First-principles data

At the r²SCAN level, Pt₂LaB (No. 180) shows a C_V,m at 50 K of 42.0 J/(mol K), a C_V,m at 100 K of 64.8 J/(mol K), a C_V,m at 200 K of 80.8 J/(mol K), a C_V,m at 298 K of 88.8 J/(mol K), a C_V,m at 600 K of 96.4 J/(mol K) and a C_V,m at 1000 K of 98.4 J/(mol K). According to r²SCAN+rVV10, SnBi₂SrS₆ (No. 146) has a phonon contribution to the entropy (T = 50 K) of 57 J/(mol K), a phonon contribution to the entropy (T = 100 K) of 142 J/(mol K), a phonon contribution to the entropy (T = 200 K) of 275 J/(mol K), a phonon contribution to the entropy (T = 298 K) of 366 J/(mol K), a phonon contribution to the entropy (T = 600 K) of 534 J/(mol K) and a phonon contribution to the entropy (T = 1000 K) of 660 J/(mol K). At the r²SCAN level, Mo₄W₃V₄ (No. 12) shows a hull distance of 15 meV per atom, an E_coh of 6.02 eV/atom, a DOS at the Fermi level of 0.51 per eV per atom, a γ_bare of 13.3 mJ/(mol K²), a volumetric mass density of 11.6 g/cm³ and an E_form (SOC) of -0.098 eV/atom. According to r²SCAN, Zn₅AgPd₂Mg₂ (No. 127) has a hull distance of 70 meV per atom, an E_coh of 2.50 eV/atom, a DOS at the Fermi level of 0.29 per eV per atom, a γ_bare of 6.9 mJ/(mol K²) and a volumetric mass density of 7.22 g/cm³. At the r²SCAN+rVV10 level, CuBa₂P₂ (No. 12) shows a hull distance of 27 meV per atom, an E_coh of 4.14 eV/atom, a DOS at the Fermi level of 0.02 per eV per atom, a γ_bare of 0.30 mJ/(mol K²) and a volumetric mass density of 5.18 g/cm³. At the r²SCAN level, Ca₅SrO₆ (No. 12) shows a C_V,m at 50 K of 24 J/(mol K), a C_V,m at 100 K of 106 J/(mol K), a C_V,m at 200 K of 214 J/(mol K), a C_V,m at 298 K of 254 J/(mol K), a C_V,m at 600 K of 287 J/(mol K) and a C_V,m at 1000 K of 295 J/(mol K). At the r²SCAN level, Tb2Ni2Al (Immm) shows a hull distance of 0.0 meV per atom, a DOS at the Fermi level of 0.57 per eV per atom, a γ_bare of 6.70 mJ/(mol K²) and a volumetric mass density of 8.25 g/cm³. At the PBEsol level, CuAu-ordered CuInS2 (P-4m2) shows a lowest optical phonon frequency at Γ (imaginary shown as negative) of 65.20 1/cm, a mean linear expansion coefficient α at 300 K of 6.915 10⁻⁶/K, a Grüneisen parameter at 300 K of 0.871, an isobaric heat capacity at 300 K of 91.92 J/(mol K) and a S(298.15 K) of 132.36 J/(mol K). According to r²SCAN+U, ZnCoP2O7 (P21/c) has a C_V,m at 50 K of 26 J/(mol K), a C_V,m at 100 K of 75 J/(mol K), a C_V,m at 200 K of 141 J/(mol K), a C_V,m at 298 K of 180 J/(mol K), a C_V,m at 600 K of 238 J/(mol K) and a C_V,m at 1000 K of 258 J/(mol K). According to r²SCAN, Ir₁₂Mg₂P₇ (No. 174) has a hull distance of 54 meV per atom, an E_coh of 5.87 eV/atom, a DOS at the Fermi level of 0.43 per eV per atom, a γ_bare of 21.2 mJ/(mol K²), a volumetric mass density of 14.1 g/cm³ and an E_form (SOC) of -0.471 eV/atom. According to a learned potential, harmonic, at constant volume, on a structure that the potential relaxed and DFT didn't, rocksalt hafnium nitride (HfN) has a lattice specific heat C_v at 298 K (harmonic phonons, ML potential) of 39.2 J/(mol K). As measured, it has a heat capacity of 39.4 J/(mol K) (298.15 K). At the PBEsol+DMFT level, InCuNiCo (No. 47) shows a Sommerfeld coefficient of 49.20 mJ/(mol K²). According to PBEsol+DMFT, the (001) surface of CoZrSi (No. 62) (14.1 Å film) has a Sommerfeld coefficient of 7.242 mJ/(mol K²). At the r²SCAN+U level, LaNiO2(O2) (P-1) shows a phonon contribution to the entropy (T = 50 K) of 9.6 J/(mol K), a phonon contribution to the entropy (T = 100 K) of 33.6 J/(mol K), a phonon contribution to the entropy (T = 200 K) of 83.4 J/(mol K), a phonon contribution to the entropy (T = 298 K) of 125.4 J/(mol K), a phonon contribution to the entropy (T = 600 K) of 214.8 J/(mol K) and a phonon contribution to the entropy (T = 1000 K) of 288.0 J/(mol K). At the r²SCAN level, Zn₂Ir₂Co₂ZrHf (No. 115) shows a hull distance of 104 meV per atom, an E_coh of 5.35 eV/atom, a DOS at the Fermi level of 0.34 per eV per atom, a γ_bare of 6.40 mJ/(mol K²), a volumetric mass density of 12.64 g/cm³ and an E_form (SOC) of -0.505 eV/atom. According to PBEsol+DMFT, GaNiIrLi (No. 216) (on the lattice of MgIrNiGa) has a Sommerfeld coefficient of 5.272 mJ/(mol K²). At the r²SCAN level, Ag₄Sb₃S₈ (No. 166) shows a hull distance of 106 meV per atom, an E_coh of 2.97 eV/atom, a DOS at the Fermi level of 0.74 per eV per atom, a γ_bare of 25.9 mJ/(mol K²), a volumetric mass density of 5.17 g/cm³ and an E_form (SOC) of -0.114 eV/atom. According to r²SCAN, Ba6RhCuAu2 (R3) has a hull distance of 69 meV per atom, an E_coh of 3.20 eV/atom, a DOS at the Fermi level of 0.52 per eV per atom, a γ_bare of 12.1 mJ/(mol K²), a volumetric mass density of 5.51 g/cm³ and an E_form (SOC) of -0.349 eV/atom. According to r²SCAN, CaMg3Ni (Cmmm) has a hull distance of 43 meV per atom, an E_coh of 2.47 eV/atom, a DOS at the Fermi level of 0.57 per eV per atom, a γ_bare of 6.75 mJ/(mol K²) and a volumetric mass density of 2.57 g/cm³. At the r²SCAN+U level, RuPtCoO₆ (No. 163) shows a C_V,m at 50 K of 21.6 J/(mol K), a C_V,m at 100 K of 63.0 J/(mol K), a C_V,m at 200 K of 129.6 J/(mol K), a C_V,m at 298 K of 168.3 J/(mol K), a C_V,m at 600 K of 207.0 J/(mol K) and a C_V,m at 1000 K of 217.8 J/(mol K). According to PBEsol+DMFT, TiNb2Mn3 (P4/mmm) (-1% uniaxial strain along [100]) has a Sommerfeld coefficient of 20.346 mJ/(mol K²). According to PET-MAD corrected by r²SCAN, by thermodynamic integration, Zr₂YN₃ (No. 139) has an enthalpy of fusion from a DFT-corrected potential of 285.0 kJ/mol, a volume change on melting (DFT-corrected potential) of 22.2 % and a T_m of 2945 K. At the r²SCAN level, La2Rh3AuGe4 (P-4m2) shows a hull distance of 57 meV per atom, an E_coh of 5.15 eV/atom, a DOS at the Fermi level of 0.60 per eV per atom, a γ_bare of 14.0 mJ/(mol K²), a volumetric mass density of 9.29 g/cm³ and an E_form (SOC) of -0.845 eV/atom. According to PET-MAD, harmonic, on a structure that the potential relaxed and DFT didn't, BaHf5Sn3 (Immm) has an upper edge divided by lower edge of the lowest-frequency gap in the phonon spectrum computed with a machine-learning force field (1 without a gap) of 1, a MLIP zero-point energy E_ZPE of 19.2 meV per atom and a vibrational entropy at 298 K from a machine-learning potential of 400.5 J/(mol K). At the PBEsol level, Pt₄MgY₃Sb₄ (No. 215) shows a mean linear expansion coefficient α at 300 K of 10.21 10⁻⁶/K, a Grüneisen parameter at 300 K of 1.849, an isobaric heat capacity at 300 K of 295.0 J/(mol K) and a S(298.15 K) of 463.9 J/(mol K). At the r²SCAN level, Nb4Co2C (Fd-3m) shows a hull distance of 25 meV per atom, an E_coh of 6.41 eV/atom, a DOS at the Fermi level of 0.72 per eV per atom, a γ_bare of 11.83 mJ/(mol K²) and a volumetric mass density of 8.36 g/cm³. At the r²SCAN level, Pt₃In₂ with 4/12 substitution of Pt atoms by Au and 4/8 substitution of In atoms by Zn shows a relative volume of formation of 2.74 %, a formation energy relative to the pure elements of -0.446 eV/atom and an energy above the convex hull of competing phases of 0.045 eV/atom. At the r²SCAN, quasi-harmonic to first order, at constant pressure, with the electrons' part, if any level, Mn3AlC (Pm-3m) shows a heat capacity at constant pressure at 300 K (r2SCAN) of 106.5 J/(mol K). As measured, it has a heat capacity of 124.4 J/(mol K) (305.15 K). At the r²SCAN with the coupling to phonons level, MnP-type PtGe (Pnma) shows a linear specific heat coefficient at the r2SCAN level of 1.51 mJ/(mol K²). Experimentally, it has a Sommerfeld coefficient of 1.39 mJ/(mol K²) (below 6 K, from the heat capacity, on a polycrystal). According to PBEsol, NiAs-type IrSb has a lowest optical phonon frequency at Γ (imaginary shown as negative) of 50.82 1/cm, a mean linear expansion coefficient α at 300 K of 9.015 10⁻⁶/K, a CTE perpendicular to c at 300 K of 14.13 10⁻⁶/K, an α_c at 300 K of -1.220 10⁻⁶/K, a Grüneisen parameter at 300 K of 2.318 and an isobaric heat capacity at 300 K of 49.86 J/(mol K). According to r²SCAN, Lu₂CaO₄ (No. 63) has a phonon contribution to the entropy (T = 50 K) of 11.9 J/(mol K), a phonon contribution to the entropy (T = 100 K) of 42.0 J/(mol K), a phonon contribution to the entropy (T = 200 K) of 105.7 J/(mol K), a phonon contribution to the entropy (T = 298 K) of 158.2 J/(mol K), a phonon contribution to the entropy (T = 600 K) of 268.1 J/(mol K) and a phonon contribution to the entropy (T = 1000 K) of 354.2 J/(mol K). According to r²SCAN, Au₄Zr₃Ge₄ (No. 6) has a hull distance of 75 meV per atom, an E_coh of 4.68 eV/atom, a DOS at the Fermi level of 0.18 per eV per atom, a γ_bare of 4.7 mJ/(mol K²), a volumetric mass density of 10.58 g/cm³ and an E_form (SOC) of -0.496 eV/atom.